Simulation summary

Crystal; Space group; System; measured; Theory; Remark; Result
CsScGeS3; P21/m; at 300 K; -; r2SCAN+rVV10; -; "lattice thermal conductivity 1.8 W/(m K); isotopically pure lattice thermal conductivity 1.8 W/(m K); lattice thermal conductivity in 100 nm grains 1.4 W/(m K); lattice thermal diffusivity 1.2 mm²/s; isochoric heat capacity 1.43 MJ/(m³ K); heat capacity weighted anharmonic linewidth percent of frequency 2.8"
D019 Mn3Ge; -; at 600 kelvin; -; r2SCAN; "metallic, and in good metals electrons carry most of the heat; the lattice part leaves out scattering by electrons, so may be too high"; "lattice thermal conductivity (a) 4.8 W/(m K); lattice thermal conductivity (b) 4.8 W/(m K); lattice thermal conductivity (c) 5.0 W/(m K)"
YCu3S3; No. 162; at 300 kelvin; -; r2SCAN; -; "lattice thermal conductivity (a) 1.4 W/(m K); lattice thermal conductivity (b) 1.4 W/(m K); lattice thermal conductivity (c) 1.3 W/(m K)"
γ-GaSe; No. 160; at 300 kelvin; GaSe (P-6m2): thermal conductivity 16.2 W/(m K) (single crystal, in the basal plane, 300 K, read from curves of Guseinov & Rasulov 1966), thermal conductivity 2 W/(m K) (single crystal, along c, 300 K, read from curves of Guseinov & Rasulov 1966); r2SCAN+rVV10; -; "lattice thermal conductivity (a) 26 W/(m K); lattice thermal conductivity (b) 26 W/(m K); lattice thermal conductivity (c) 1.9 W/(m K)"